Computed values

- rhombohedral Cd5SeS4 (R3m, No. 160): DFT-HSE06 electronic permittivity 5.35, refractive index 2.31, birefringence 0.005, reflectance below the gap 0.157, electronic polarisability 36.3 Å³ per formula unit
- ferroselite (iron diselenide): BEEF-vdW formation energy -0.26 eV per atom; vs lab value: formation enthalpy -109 kJ/mol (at 298 K)
- hexagonal Mg4Pt2InSi (P-6m2, No. 187): DFT-r2SCAN interband ε2 (3 eV) 10, interband ε2 (5 eV) 6.9
- rhombohedral Au2Sb3 (R-3m, No. 166), (10-17) slab: r²SCAN+rVV10 (remark: perhaps lowered by a distortion) surface energy 0.70 J/m²